Simulation summary

Re$_{2}$Hf$_{3}$Li in P$\bar{3}$m1, No. 164; DFT (PBEsol); magnetic moment per atom: 0.0 μB/atom
HfZr2Ge2 in P4/mbm; r2SCAN meta-GGA; magnetic moment per atom: 0.0 μB/atom
Ga$_{2}$CrS$_{4}$ in P$\bar{3}$m1, No. 164, (0001) biaxial strain, ε = -1.5%; HSE06 hybrid DFT; magnetic moment per atom: 0.6 μB/atom
VBa$_{2}$O$_{4}$ in I4/mmm, No. 139; r²SCAN+U; magnetic moment per atom: 0.0 μB/atom
NiZrS2 in P3m1; r²SCAN+rVV10; magnetic moment per atom: 0.0 μB/atom
MnPbF$_{6}$ in R$\bar{3}$m, No. 166; N12; magnetic moment per atom: 0.4 μB/atom
triclinic CuWO4 in P-1; r²SCAN+U; magnetic moment per atom: 0.0 μB/atom
Ru$_{3}$BaO$_{12}$ in R3c, No. 161; r2SCAN meta-GGA; magnetic moment per atom: 0.1 μB/atom
Al₄BiSb₃ in R3m; r2SCAN meta-GGA; magnetic moment per atom: 0.0 μB/atom
MoCs$_{2}$Br$_{5}$ in P4/mmm, No. 123; SCAN (remark: not the ground state); magnetic moment per atom: 0.4 μB/atom
Ta$_{3}$BiO$_{9}$ in Pnma, No. 62; HSE06 hybrid DFT; magnetic moment per atom: 0.0 μB/atom
EuCa$_{3}$Ge$_{2}$As$_{4}$ in Cm, No. 8; r2SCAN meta-GGA; magnetic moment per atom: 0.7 μB/atom
AuPt$_{2}$Se$_{6}$ in C2/m, No. 12; r²SCAN+rVV10; magnetic moment per atom: 0.0 μB/atom
barium yttrium oxide (BaY$_{2}$O$_{4}$) in Pnma, No. 62; PBE0; magnetic moment per atom: 0.0 μB/atom
Rb2Ce2S5 in Cmce; r²SCAN+rVV10; magnetic moment per atom: 0.0 μB/atom
Pd$_{8}$VTi$_{2}$ in C2/m, No. 12; r2SCAN meta-GGA; magnetic moment per atom: 0.0 μB/atom
ThCr2Si2-type Co$_{2}$LaSi$_{2}$ in I4/mmm, No. 139; r2SCAN meta-GGA; magnetic moment per atom: 0.0 μB/atom
La5Si2P2 in Cmce; r²SCAN+rVV10; magnetic moment per atom: 0.1 μB/atom
MnPt5 in P4/mmm; MGGAC (remark: not the ground state); magnetic moment per atom: 0.8 μB/atom
Cu₃F₁₂KRb₄ in I4/mmm; r2SCAN meta-GGA; magnetic moment per atom: 0.0 μB/atom
Rh2MnPb in Fm-3m; r2SCAN meta-GGA; magnetic moment per atom: 1.3 μB/atom; vs measured: net moment = 1.03 μB/atom
Ga$_{4}$Ni$_{5}$Mn in P4/mmm, No. 123; HSEsol; magnetic moment per atom: 0.5 μB/atom
ScRh4In3 in I4/mmm; r2SCAN meta-GGA; magnetic moment per atom: 0.0 μB/atom
ScTeI7 in P-1; r²SCAN+rVV10; magnetic moment per atom: 0.0 μB/atom